First-principles data

tetragonal rhodium palladium zinc telluride (Rh$_{7}$PdZn$_{6}$Te) (P4mm) | DFT (r2SCAN) | formation enthalpy: -0.40 eV per atom
HfTi3O8 (C2/m) | DFT (LDA) (remark: doubtful: it includes the strain energy of another functional's geometry) | formation enthalpy: -3.51 eV per atom
tetragonal strontium palladium silicide (SrPd$_{2}$Si$_{2}$) (I4/mmm) | DFT (r2SCAN) | formation enthalpy: -0.76 eV per atom
Co2MnSn (Fm-3m) | vdW-DF-cx | formation enthalpy: -0.11 eV per atom; vs experimental value: formation enthalpy = -62.5 kJ/mol (at 298 K, by direct synthesis calorimetry)
monoclinic C$_{2}$H$_{7}$ClN$_{4}$S (P2$_{1}$/c) | r2SCAN+rVV10 | formation enthalpy: -0.35 eV per atom
MgAg2GeSe4 (Ama2) | MACE-MPA-0 (machine-learned potential) | formation enthalpy: -0.37 eV per atom
tetragonal strontium indium aluminum telluride (SrInAlTe$_{4}$) (P4/nbm) | DFT (r2SCAN) | formation enthalpy: -0.97 eV per atom
CsCl-type YRh | rev-vdW-DF2 | formation enthalpy: -0.86 eV per atom; vs experimental value: formation enthalpy = -152.2 kJ/mol, or -0.7887 eV/atom (powder, direct synthesis calorimetry at 1473 K)
monoclinic Sn$_{8}$Ge$_{3}$Si$_{5}$ (Pm) | PET-OMAD-S (machine-learned potential) | formation enthalpy: 0.11 eV per atom
cubic Hf-Au compound Hf$_{3}$Au (Pm-3n) | DFT (LDA) (remark: doubtful: it includes the strain energy of another functional's geometry) | formation enthalpy: -0.33 eV per atom
tetragonal manganese vanadium oxide (Mn$_{4}$VO$_{5}$) (I4/m) | r2SCAN+U | formation enthalpy: -2.00 eV per atom
MnCoGe (Pnma) | DFT (PBEsol) | formation enthalpy: -0.22 eV per atom
Ca5Al4 (C2/m) | DFT (r2SCAN) | formation enthalpy: -0.21 eV per atom
orthorhombic titanium niobium silicide (TiNb$_{2}$Si$_{6}$) (C222) | DFT (PBEsol) | formation enthalpy: -0.67 eV per atom
ThS (Fm-3m) | DFT (r2SCAN) | formation enthalpy: -2.04 eV per atom; vs experimental value: formation enthalpy = -94.5 kcal/mol (single crystal, 298 K)
monoclinic KY$_{2}$(CN)(CN$_{2}$)$_{3}$ (P2$_{1}$/m) | DFT (r2SCAN) | formation enthalpy: -0.79 eV per atom
trigonal cesium copper cadmium chloride (Cs$_{3}$Cu$_{2}$CdCl$_{9}$) (P-3m1) | r2SCAN+rVV10 | formation enthalpy: -1.58 eV per atom
Y3Au2Si3 (Cmcm) | DFT (r2SCAN) | formation enthalpy: -0.86 eV per atom
monoclinic niobium sulfide (Nb$_{2}$S) (C2/m) | DFT (r2SCAN) | formation enthalpy: -0.78 eV per atom
olivine-type Ca$_{2}$GeS$_{4}$ | r2SCAN+rVV10 | formation enthalpy: -1.61 eV per atom
tetragonal Nb-Pt-Au-Zn compound NbPtAuZn (P4mm) | DFT (r2SCAN) | formation enthalpy: -0.44 eV per atom
orthorhombic magnesium silver bromide (Mg$_{2}$AgBr$_{5}$) (Cmcm) | hybrid DFT (HSE06) | formation enthalpy: -1.31 eV per atom
MgPb2Br5Cl (Cm) | DFT (r2SCAN) | formation enthalpy: -1.43 eV per atom
trigonal rubidium copper manganese chloride (RbCuMn$_{2}$Cl$_{8}$) (P-3) | r2SCAN+U+rVV10 | formation enthalpy: -1.33 eV per atom
BaMgGa (Pnma) | DFT (r2SCAN) | formation enthalpy: -0.33 eV per atom
ErPt$_{2}$ Laves phase | AM05 | formation enthalpy: -1.11 eV per atom; vs experimental value: formation enthalpy = -323.3 kJ/mol (powder, direct synthesis calorimetry)
tetragonal strontium calcium iridium silicide (SrCaIr$_{2}$Si$_{2}$) (P4mm) | DFT (r2SCAN) | formation enthalpy: -0.84 eV per atom
monoclinic platinum silver oxide (Pt$_{3}$AgO) (Pm) | DFT (r2SCAN) | formation enthalpy: -0.19 eV per atom
SmCo4B (P6/mmm) | DFT (r2SCAN) | formation enthalpy: -0.17 eV per atom
monoclinic Mn-Ni compound MnNi$_{5}$ (C2/m) | DFT (r2SCAN) | formation enthalpy: -0.09 eV per atom
triclinic HfTeSe$_{2}$S$_{2}$ (P-1) | r2SCAN+D3(BJ) | formation enthalpy: -0.84 eV per atom
monoclinic titanium tantalum selenide (TiTa$_{2}$Se$_{4}$) (C2/m) | DFT (r2SCAN) | formation enthalpy: -1.03 eV per atom